crystal, space group, system, theory, remark, result, measured
orthorhombic Ag2SnTe2Se, "Cmc21, no. 36", -, r2SCAN+SOC, "The undoped crystal's own electrons and holes change the coefficient by 10 μV/K or more up to 10¹⁹ per cm³ at 300 K, up to 10²⁰ at 600 K and up to 10²⁰ at 900 K, and the second set's often at heavier doping and lower temperature too. Those values, of which some even have their sign reversed, hang on the gap, and on giving electrons and holes the same relaxation time. r2SCAN usually makes a gap too narrow. HSE06 gives these bands a gap of 0.37 eV", intrinsic Seebeck coefficient along the a axis at room temperature -200 μV K⁻¹; intrinsic Seebeck coefficient along the a axis at 600 K -152 μV K⁻¹; intrinsic Seebeck coefficient along the a axis at 900 K -158 μV K⁻¹; intrinsic S_bb(300 K) -117 μV K⁻¹; intrinsic S_bb(600 K) -83 μV K⁻¹; intrinsic S_bb(900 K) -70 μV K⁻¹, -
orthorhombic LiScNb2Fe4P4, "Pmma, no. 51", -, r²SCAN, -, density 5.90 g cm⁻³; cohesive energy 4.97 eV atom⁻¹; electronic density of states at the Fermi level N(E_F) 0.341 per eV per atom, -
Zr2SnC MAX phase, -, -, r²SCAN, -, polycrystalline shear modulus G 87.8 GPa; isotropic Young's modulus 217 GPa; isotropic transverse contraction ratio 0.237; C11 242 GPa; C12 71.6 GPa; C13 89.5 GPa, Young's modulus 178 GPa
orthorhombic FeNi(011) surface, "Pmma, no. 51", -, r²SCAN, -, work function Φ 4.59 eV, -
Ir (001)/anatase-type TiO2 (101) interface, -, -, r2SCAN+rVV10, this method failed a lab check: a work of adhesion's change between two substrates, W_sep 1.39 J/m^2; interfacial work of adhesion (bounded above by 2γ of the metal) 1.39 J/m^2; θ_c 128 °, -
ScGe, Cmcm, spin-orbit: if heavy, r²SCAN, -, "r2SCAN resistivity of a square wire of width 8 nm at room temperature, including any spin-orbit correction 16.9 micro-ohm cm", -
CoNiSi, Pnma, -, r2SCAN+SOC, -, magnetocrystalline anisotropy constant 0.25 MJ/m³; E_MCA 0.050 meV per magnetic atom; anisotropy field B_a 2.7 T; magnetic hardness parameter κ 2.41; theoretical limit of the magnetic energy product (BH)_max 11 kJ/m³; spin-only saturation magnetization μ₀M_s 0.23 T, -
trigonal CaMn2Sb2, "P-3m1, no. 164", 300 K, r2SCAN+rVV10, -, median mean free path of heat carriers 36 nm; median group velocity of heat-carrying phonons 1.9 km s⁻¹; median lifetime of heat-carrying phonons 19 ps, -
Y2Co2IrB6, Cmmm, -, r²SCAN, -, "mean ε2 over 800–2500 nm (interband only, no Drude term) 36", -
monoclinic Nb6Mo5Co, "C2/m, no. 12", "neutral Co-on-Nb antisite defect (next to 1 Co and 7 Mo), 24-atom host supercell, chemical potentials taken from the elemental phases", HSE06, doubtful: it includes the strain energy of another functional's geometry, defect formation energy -0.05 eV, -
tetragonal YAg6Ga2, "P4/mmm, no. 123", -, r²SCAN, -, EFG V_zz (Y) 4.28 ×10²¹ V/m²; Y-site field-gradient asymmetry parameter 0.00; EFG V_zz (Ga) 0.73 ×10²¹ V/m²; Ga-site field-gradient asymmetry parameter 0.00; absolute value of eQV_zz/h at the gallium nucleus 3.01 MHz; position of the highest-frequency peak in the gallium NQR spectrum 1.51 MHz, -
trigonal MgCdMn4Te6, "P3m1, no. 156", -, HSE06, not the ground state, magnetization M 1.67 Bohr magnetons per atom, -
Ru2PdGa3, P4/mmm, -, r²SCAN, -, absorption cross section per unit volume of a small sphere in water from 400 to 700 nm 15 μm²/μm³; absorption cross section per unit volume of a small sphere in water from 700 to 1350 nm 9.6 μm²/μm³, -
tetragonal Ba2RuZnN, "P4/mmm, no. 123", -, GGA-PBEsol, -, average volume per atom 24.1 Å³ per atom, -
monoclinic YMn2AlO2(BO3)2, "Pc, no. 7", -, r2SCAN+U, -, elastic constant C46 -5.0 GPa, -
CdZnSn, P63mc, on the lattice of MgZnSn, AM05, -, "near-Fermi-level density of states (DOS, window half-width ≈ 0.2 eV) 0.340 states/eV per atom", -
I41/amd WB (001)/Fm-3m TaN (100) interface, -, -, r2SCAN+rVV10, -, W_sep 4.46 J/m^2; shortest interatomic distance across the interface 2.38 Å; contact potential difference Φ(film) − Φ(substrate) 1.55 eV, -
tetragonal FeRuAu2O8, "I-4, no. 82", -, r²SCAN, -, average volume per atom 12.3 Å³ per atom, -
rhombohedral Ba3SrPt3, "R-3, no. 148", -, r²SCAN, -, ρλ along the worst axis 73.0 ×10⁻¹⁶ Ω m²; transport spin polarization P_t 15 %, -
SiGe (Ge content 40.625%)–SiGe (Ge content 62.5%) heterointerface grown on Si0.75Ge0.25(001), -, -, HSE06+SOC, -, electron barrier from the first layer into the second layer 0.090 eV; hole barrier from the first layer into the second layer -0.227 eV; calculated band gap of the first layer 0.951 eV; calculated band gap of the second layer 0.814 eV, -
tetragonal K2Li2TiSe4, "I-42m, no. 121", -, r2SCAN+rVV10, -, potassium 3p occupation number per atom 6.0; barycentre of the filled part of the K 3p band referenced to the valence band edge E_v -13.16 eV; titanium 3d occupation number per atom 2.7; barycentre of the filled part of the Ti 3d band referenced to the valence band edge E_v -1.46 eV; selenium 4p occupation number per atom 5.0; barycentre of the filled part of the Se 4p band referenced to the valence band edge E_v -1.22 eV, -
Rb3Pr3P4S16, P-1, "Pr vacancy, site 2i at 0.25 0.47 1.0", r2SCAN+rVV10 with HSE06 band edges, further charges may be stable, full width at half maximum of the emission band at room temperature for electron capture at charge -2 0.47 eV, -
monoclinic In3SbTe6, "P21/m, no. 11", -, r2SCAN+rVV10, -, B/G ratio 2.25; longitudinal sound velocity 2.50 km s⁻¹; transverse sound velocity 1.32 km s⁻¹; average speed of sound 1.48 km s⁻¹; Debye temperature (Θ_D) 138 K; glass limit of κ_lat 0.28 W/m·K, -
tetragonal Hf4NiPd, "P4/mcc, no. 124", -, r²SCAN, -, average volume per atom 18.6 Å³ per atom, -